Simulation summary

Li$_{3}$Al$_{3}$B$_{4}$O$_{12}$ (I$\bar{4}$3d) | PBEsol | average volume per atom 12.5 A^3/atom
wurtzite aluminium nitride (P6$_{3}$mc), uniaxial strain ε = -1.2% along [1$\bar{1}$00] | MACE-MPA-0+D3(BJ) (machine-learned potential) | average volume per atom 10.4 A^3/atom [measured: unstrained AlN (P63mc): volume 10.43 Å³/atom (diffraction)]
2H-SiC (P63mc), -0.5% biaxial strain in the (10-10) plane | PBEsol | average volume per atom 10.3 A^3/atom [measured: unstrained SiC (P63mc): volume 10.34 Å³/atom (diffraction)]
rhombohedral perovskite KO$_{3}$Nb | PBE | average volume per atom 13.4 A^3/atom [measured: KO3Nb (P4mm): volume 12.98 Å³/atom (diffraction)]
In2TeSe (R3m) | r2SCAN+D3(BJ) | average volume per atom 32.6 A^3/atom
ordered Ga$_{0.5}$Al$_{0.5}$N (P4/mmm), uniaxial strain ε = +1.5% along [110] | PET-OMat-S (machine-learned potential) | average volume per atom 9.2 A^3/atom
Ti2Nb4HgIn (P4/mmm) | r2SCAN | average volume per atom 18.4 A^3/atom
zircon-type lutetium vanadate | PBEsol | average volume per atom 12.7 A^3/atom [measured: volume 12.80 Å³/atom (298 K, diffraction)]
CaAg$_{2}$GeS$_{4}$ (I222) | r2SCAN | average volume per atom 21.9 A^3/atom
Ir$_{7}$Np$_{12}$ (R$\bar{3}$) | r2SCAN | average volume per atom 24.0 A^3/atom
Tl2PbF4 (I4/mmm) | r2SCAN+rVV10 | average volume per atom 19.7 A^3/atom
chalcopyrite CuBS$_{2}$ | r2SCAN | average volume per atom 14.1 A^3/atom
LiDyIn2F6 (R3m) | r2SCAN | average volume per atom 15.7 A^3/atom
CoMoCl5 (Cmcm) | r2SCAN+U | average volume per atom 26.9 A^3/atom
BaEuO2 (R-3m) | r2SCAN | average volume per atom 18.3 A^3/atom
zinc-blende beryllium selenide | AM05 | average volume per atom 17.0 A^3/atom
FeNiAc$_{2}$O$_{6}$ (C2/m) | r2SCAN+U | average volume per atom 12.3 A^3/atom
ZnKSb (P$\bar{6}$m2), +1.5% equibiaxial strain in (0001) | PBEsol | average volume per atom 31.6 A^3/atom [measured: unstrained ZnKSb (P63/mmc): volume 31.24 Å³/atom (diffraction)]
Sn$_{4}$As$_{3}$ (R$\bar{3}$m) | r2SCAN | average volume per atom 25.4 A^3/atom [measured: volume 24.76 Å³/atom (diffraction)]
Mg$_{2}$CaSb$_{2}$ (P$\bar{3}$m1), pressure: 3 GPa | PBEsol | average volume per atom 26.2 A^3/atom [measured: Mg2CaSb2 (P-3m1) at ambient pressure: volume 28.51 Å³/atom (diffraction)]
ordered Sc$_{0.25}$Ga$_{0.75}$N (Pm$\bar{3}$m) | r2SCAN | average volume per atom 10.0 A^3/atom
rutile ZnF2 (P42/mnm), +2% biaxial strain in the (001) plane | PBEsol+D3 | average volume per atom 11.7 A^3/atom [measured: unstrained ZnF2 (P42/mnm): volume 11.56 Å³/atom (diffraction)]
Mo$_{2}$BaP$_{2}$ (I4/mmm) | r2SCAN | average volume per atom 20.9 A^3/atom
BaSbO$_{3}$ (Fm$\bar{3}$m) | r2SCAN | average volume per atom 15.3 A^3/atom